At the MACE-MPA-0 (machine-learned potential) level, palmierite-type Ba3Nb2O8 shows a min. optical phonon freq. at Γ (imag. as negative) of -93.42 1/cm.
According to r2SCAN with spin–orbit coupling, the silver palladium fluoride Ag2PdF6 (P4_2/mnm, No. 136) (remark: The undoped crystal's own electrons and holes change the coefficient by 10 μV/K or more up to 10¹⁸ per cm³ at 600 K and up to 10²⁰ at 900 K, and the second set's often at heavier doping and lower temperature too. Those values, of which some even have their sign reversed, hang on the gap, and on giving electrons and holes the same relaxation time. r2SCAN usually makes a gap too narrow; The holes are so heavy that they may hop rather than move in bands, which the calculation assumes) has an intrinsic Seebeck coefficient at 600 K of -651 uV/K and an intrinsic Seebeck coefficient at 900 K of -449 uV/K.
At the r²SCAN level, CoNiAs (Amm2) shows an electron occupation of the 3d subshell per cobalt atom of 7.9, an occupied Co 3d band centre relative to EF of -1.92 eV, an electron occupation of the 3d subshell per nickel atom of 8.9, an occupied Ni 3d band centre relative to EF of -2.50 eV, an electron occupation of the 4s subshell per arsenic atom of 1.6 and an occupied As 4s band centre relative to EF of -12.85 eV.
According to r²SCAN, a boron–fluorine defect pair (B_Ge–F_i) in zinc-blende Si0.5Ge0.5 (F-43m, No. 216) (modeled as an ordered alloy) (remark: B_Ge–F_i(0) can rearrange into a lower defect; B_Ge–F_i can rearrange into a lower defect) has a transition level (0/2−) above Ev of 0.61 eV.
According to r2SCAN+rVV10 with HSE06 band edges, a vacancy on the bismuth sublattice (V_Bi) in lanthanum bismuth telluride LaBi3Te6 (P2_1/m, No. 11) (Wyck. 2e, frac. coords [0.6, 0.25, 0.15]) has a zero-phonon line for hole capture in charge state -2 of 0.66 eV, a Franck–Condon shift for hole capture at charge -2 of 0.39 eV, an avg. phonon energy (h⁺ capture at q = -2) of 4 meV, a lower limit on the Huang–Rhys factor for hole capture by a center of charge -2 of 105.3 and a classical hole capture barrier from the configuration coordinate diagram (initial charge -2) of 0.05 eV.
At the DFT-LDA level, the magnesium manganese iodide Mg2MnI6 (C2/m, No. 12) shows a magnetic moment of 0.56 Bohr magnetons per atom.
According to PET-MAD-S 1.6 (machine-learned potential), BaSbAs (Amm2) has a min. optical phonon freq. at Γ (imag. as negative) of 48.31 1/cm.
At the r²SCAN level, the bismuth rhodium selenide BiRhSe (P2_13, No. 198) shows a first-neighbor distance r(Rh–Se) of 2.56 Å and a first-neighbor distance r(Bi–Rh) of 2.70 Å.
According to optB88-vdW, Ta2AlC MAX phase has a rigidity modulus μ of the isotropic aggregate of 120 GPa, a Young's modulus of a randomly oriented polycrystal of 299 GPa, an isotropic Poisson's ratio of 0.244, an elastic stiffness constant C11 of 334 GPa, an elastic stiffness constant C12 of 117 GPa and an elastic stiffness constant C13 of 132 GPa. Experimentally, it has a shear modulus of 121 GPa (polycrystal, experiment), a Young's modulus of 292 GPa (211 MAX phase) and a Poisson's ratio of 0.2 (211 MAX phase).
According to HSE06+BSE, CoAlO3 (R-3) (on the lattice of TiAlO3) has a lowest dipole-allowed exciton energy of 3.661 eV.
At the r²SCAN level, the La-Zn compound LaZn2 (Imma, No. 74) shows a Drude plasma energy of 3.7 eV, a r.m.s. band velocity at the Fermi level of 0.35 ×10⁶ m/s, a density of states at the Fermi level for both spins of 0.93 per eV per atom, an Eliashberg coupling constant λ of 0.99, an electron–phonon transport coupling constant λtr of 1.01 and an energy below which phonons contribute 50% of the transport coupling constant λtr of 9.2 meV.
According to r2SCAN+U, Co1 K2 O12 P4 (Cc, No. 9) has a shear elastic modulus of 25.7 GPa, a Young's modulus of 63.6 GPa, a Poisson's ratio σ of 0.23, a density ρ of 2.88 g/cc, an incompressibility K of 38.4 GPa and an AU of 0.30.
At the r²SCAN level, the Mg-Ag-Sn compound Mg3Ag4Sn2 (C2/m, No. 12) shows a density of electronic states at εF of 0.25 per eV per atom.
According to r²SCAN, V3Sb on c-BN(001) has an interfacial energy σ of 3.62 J m⁻².
At the HSE06 with spin–orbit coupling level, the bismuth copper tin sulfide BiCuSnS4 (Imma, No. 74) shows an undoped electrical conductivity over relaxation time along the c axis at 300 K of 0.0075 ×10¹⁸ per Ω m s, an undoped electrical conductivity over relaxation time along the c axis at 600 K of 0.35 ×10¹⁸ per Ω m s and an undoped electrical conductivity over relaxation time along the c axis at 900 K of 1.6 ×10¹⁸ per Ω m s.
According to rev-vdW-DF2, B1 Se1 (Fmm2, No. 42) has a cell volume per atom of 16.5 Å³ per atom.